Calculated properties

LuRu3B2 [P6/mmm, #191], double counting: fixed, kelvin: 600 by PBEsol+DMFT at 600 K with a fixed double counting, paramagnetic → E_g (DMFT, paramagnetic) 0.0 eV, correlation-induced mass enhancement calculated with DMFT 1.20, DMFT electronic specific heat coefficient per formula unit 9.4 mJ/(mol K²), largest dynamically screened local magnetic moment along a single axis in the paramagnetic phase (DMFT) 0.10 Bohr magnetons, maximum instantaneous local moment along a single axis (DMFT) 1.52 Bohr magnetons [experiment: LuRu3B2 (P6/mmm): band gap 0 eV (a metal, no gap), Sommerfeld coefficient 15.18 mJ/(mol K²) (from the normal state's specific heat, on a polycrystal)]
SrPt2CuGa [I-4m2, #119] by r2SCAN → convex hull distance ΔE_hull 81 meV/atom, cohesive energy E_c 4.65 eV per atom, DOS(E_F) 0.40 per eV per atom, γ_band 4.75 mJ/(mol K²), ρ 10.48 g/cm^3, formation energy E_f calculated with spin–orbit coupling (SOC) -0.649 eV per atom
Sn3Sb [C222, #21] by r2SCAN+rVV10 → convex hull distance ΔE_hull 83 meV/atom, cohesive energy E_c 3.22 eV per atom, DOS(E_F) 0.52 per eV per atom, γ_band 4.88 mJ/(mol K²), ρ 7.20 g/cm^3, formation energy E_f calculated with spin–orbit coupling (SOC) 0.078 eV per atom
Ni2RuGa3 [P4/mmm] by r2SCAN → convex hull distance ΔE_hull 38 meV/atom, cohesive energy E_c 4.39 eV per atom, DOS(E_F) 0.34 per eV per atom, γ_band 4.74 mJ/(mol K²), ρ 9.46 g/cm^3
Cu13P2 [P-1, #2] by r2SCAN → convex hull distance ΔE_hull 66 meV/atom, cohesive energy E_c 3.81 eV per atom, DOS(E_F) 0.23 per eV per atom, γ_band 8.0 mJ/(mol K²), ρ 8.25 g/cm^3
RbSO2F [P21/m] by r2SCAN → C_V at 50 K 45.5 J/(mol K), C_V at 100 K 68.0 J/(mol K), C_V at 200 K 87.5 J/(mol K), C_V at 298 K 98.5 J/(mol K), C_V at 600 K 114.0 J/(mol K), C_V at 1000 K 120.0 J/(mol K)
ScPd6Bi [P4/mmm, #123] by PBEsol+DMFT → linear specific heat coefficient γ 6.584 mJ/(mol K²)
Ti2Fe3Sn [P63/mmc] by r2SCAN → convex hull distance ΔE_hull 55 meV/atom, cohesive energy E_c 4.62 eV per atom, DOS(E_F) 0.46 per eV per atom, γ_band 6.54 mJ/(mol K²), ρ 7.09 g/cm^3, formation energy E_f calculated with spin–orbit coupling (SOC) -0.181 eV per atom